Simulation summary

Calculations on La6Ag2CN (P2_1/c) with r²SCAN yield a La 5d orbital occupancy per atom of 2.0, an occupied La 5d band centre relative to E_F of -1.47 eV, a La 4f orbital occupancy per atom of 0.2, an occupied La 4f band centre relative to E_F of -1.50 eV, an Ag 4d orbital occupancy per atom of 9.7 and an occupied Ag 4d band centre relative to E_F of -4.95 eV.
With PBEsol+DMFT, we obtain for CaSb2RuO6 (R3) a maximum dynamically screened moment of a d shell in the paramagnetic state of 1.712 μB and a maximum equal-time d-shell moment of 2.044 μB.
Calculations on Ca3Ni6PtC2 (R-3m) with r²SCAN yield a L* (CIELAB colour) of 77, an a* of -1, a b* (CIELAB color) of 7 and a C*_ab of 7.
With r²SCAN, we obtain for CuHfTiS4 (Imma) a B/G of 2.32, a longitudinal sound velocity v_L of 5.19 km s⁻¹, a transverse speed of sound of 2.72 km s⁻¹, a Debye-averaged speed of sound of 3.04 km s⁻¹, a Debye temperature T_D of 340 K and a minimum lattice thermal conductivity of 0.83 W/m·K.
Calculations on PtN2O2 (R-3m) with DFT-LDA yield an electron band mass of 2.96 mₑ.
With r²SCAN+U, we obtain for VOF (C2) a hole effective mass at 5° from the normal to the bc plane of 8.8 mₑ, a m*_h,b of 12 mₑ and a m_h* (5° from c) of 34 mₑ.
Calculations on CrNi9Ge2 (P4/mmm) with r²SCAN yield a heat of formation of -0.14 eV per atom.
With r²SCAN, we obtain for Cr2RhN (R3m) a theoretical energy gap of 0.00 eV.
Calculations on LiPaO3 (Pnma) with r²SCAN yield an atomic volume of 10.9 Å³ per atom.
Calculations on C10H17O2PS (C2) with r²SCAN+rVV10 yield a heat of formation of -0.25 eV per atom.
With r²SCAN-L, we obtain for ordered Sn0.125Ge0.125Si0.75 (I-4) (+1.2% isotropic strain within the (100) plane) a direction-averaged hole mass m_h (harmonic mean) of 0.187 mₑ.
Calculations on O incorporated on the Sb sublattice in K2AgSb (Cmcm) (in the growth environment that most promotes this defect) with r²SCAN+rVV10 with HSE06 band edges (remark: further charges may be stable) yield an energy of formation for net charge +1 with the electron chemical potential at the VBM of 1.02 eV and an energy of formation for net charge -1 with the electron chemical potential at the VBM of 3.17 eV.
With r²SCAN, we obtain for Ca2NbO4 (121) (Pbam) (remark: may be polar) an E_surf of 1.02 J/m^2.
Calculations on Mg4In4Sn5 (I4/m) with r²SCAN yield an interband ε_2 at 3 eV of 7.6 and an interband ε_2 at 5 eV of 1.5.
Calculations on ordered Sr0.5Ca1.5Ge (Pmc2_1) with HSE06 with spin–orbit coupling yield a S_undoped(600 K) of -249 uV/K and a S_undoped(900 K) of -226 uV/K.
With r²SCAN, we obtain for Ba2Cu(PO4)2 (C2/m) a C11 of 115 GPa, a C12 of 50.6 GPa, a C13 of 39.4 GPa, a C22 of 175 GPa, a C23 of 27.9 GPa and a C33 of 99.7 GPa.
With r²SCAN+rVV10, we obtain for Rb3Ce2PuTe6 (C2/m) a Rb 4p orbital occupancy per atom of 6.0, a Rb 4p-band center vs. VBM (occupied states) of -11.59 eV, a Ce 5d orbital occupancy per atom of 1.8, a Ce 4f orbital occupancy per atom of 1.2, a Ce 4f-band center vs. VBM (occupied states) of -0.16 eV and a Pu 6d orbital occupancy per atom of 2.1.
Calculations on RaAc2PtO5 (P4/mbm) (at T = 600 K) with r²SCAN yield a phonon thermal conductivity of 1.5 W/m·K, a lattice contribution to thermal conductivity in the isotopically pure limit of 1.5 W/m·K, a polycrystalline lattice thermal conductivity (100 nm grain size) of 1.4 W/m·K, a lattice contribution to the thermal diffusivity of 0.65 mm²/s, a heat capacity at constant volume (C_v) of 2.31 MJ/(m³ K) and a heat-capacity-weighted anharmonic linewidth (% of frequency) of 6.1.
Calculations on YbRhAl (Pnma) with r²SCAN yield a plasma frequency ω_p of 3.25 eV, a square root of the mean-square Fermi velocity of 2.99 ×10⁵ m/s, a ρ·λ of 15.0 ×10⁻¹⁶ Ω m², a minimum plasma energy ħω_p of 2.70 eV, a maximum plasma frequency of 3.77 eV and a product of resistivity and electron mean free path along the most favourable axis of 11.2 ×10⁻¹⁶ Ω m².
Calculations on alpha-SnSe (Pnma) (on the r2SCAN+rVV10 structure) with G₀W₀@r²SCAN yield a theoretical direct band gap of 1.52 eV. Experimentally, SnSe (Pnma) has a smallest direct gap of 1.07 eV (orthorhombic (GeS-type, Pnma), single crystal, 20 K, photoreflectance).
With r²SCAN+U, we obtain for CaCr2O4 (Pnma) a maximum spin moment within an atomic sphere of 2.42 μB and an energy of the most stable non-altermagnetic spin configuration with respect to the most stable altermagnetic one of -4.3 meV per magnetic atom. Measurements on it find an ordered moment of 2.88 μB (for Cr, 1.5 K, neutron powder diffraction).
With HSE, we obtain for cadmium orthogermanate (Cd2GeO4) (R-3) a heat of formation of -1.39 eV per atom.
Calculations on CaIrPtGe2 (P4/nmm) with r²SCAN yield an unscreened intraband plasma energy of 4.18 eV, a lowest principal unscreened plasma frequency of 2.80 eV, a ħω of the lowest plasmon of 14.98 eV, a −ε_1/ε_2 at 633 nm of 0.28, a solar absorptance of an opaque sample of 42 % and a visible transmittance T_vis at a film thickness of 10 nm of 28 %.
Calculations on VCoNiSi3 (R3m) (+0.75% uniaxial strain parallel to [1-100]) with r²SCAN yield an atomic volume of 13.0 Å³ per atom.
With r²SCAN with HSE06 band edges, we obtain for crystalline TaVC2 on top of amorphous HfO2 (remark: a learned potential made the glass; doubtful) a p-type Schottky barrier of 3.825 eV.
With GGA-PBEsol, we obtain for ordered CdSe0.25Te0.75 (Pm) (-1% isotropic strain within the (001) plane) (remark: without LO-TO splitting) a highest phonon wavenumber at q = 0 (without LO–TO splitting) of 178 cm-1.
With r²SCAN+rVV10, we obtain for Na3YBr6 (P21/c) a phonon cut-off frequency ν_max of 241 cm-1, a maximum ω_LO(Γ) of 241 cm-1, a DOS-weighted average phonon frequency ω_av of 108 cm-1, a Debye temperature Θ_D based on the mean phonon frequency ⟨ω⟩ of 208 K, a largest frequency gap in the phonon band structure of 0 cm-1 and a ZPE of 20.2 meV/atom.
Calculations on TlBi2B5O12 (001) (Pnma) with r²SCAN+rVV10 yield a surface semilocal IP of 7.68 eV and a surface electron affinity χ from a semilocal functional of 5.21 eV.
Calculations on La3Ni9Si2 (Immm) with r²SCAN yield an interband ε_2 at 0.5 eV of 64, an interband ε_2 at 0.75 eV of 49, an interband ε_2 at 1 eV of 43, an interband ε_2 at 1.25 eV of 35, an interband ε_2 at 1.5 eV of 31 and an interband ε_2 at 2 eV of 22.
Calculations on tungsten dioxydifluoride (WO2F2) (Cmcm) with HSE yield a theoretical direct band gap of 5.526 eV.
With r²SCAN, we obtain for GaB4P4Sb (I-4) a min. optical phonon freq. at Γ (imag. as negative) of 172.6 cm-1, a lattice thermal conductivity at 300 K, averaged over x, y and z of 85.73 W/m·K, a κ_ph(300 K) perpendicular to the c axis of 82.27 W/m·K, a lattice thermal conductivity in the c direction at 300 K of 92.66 W/m·K and a directionally averaged lattice thermal conductivity at 300 K without isotope scattering of 91.11 W/m·K.
With r²SCAN, we obtain for La3YSi4O14 (P1) a mass per unit volume of 4.44 g cm⁻³, an E_hull (compound itself excluded from the hull) of 25 meV/atom and a cohesion energy of 6.85 eV per atom.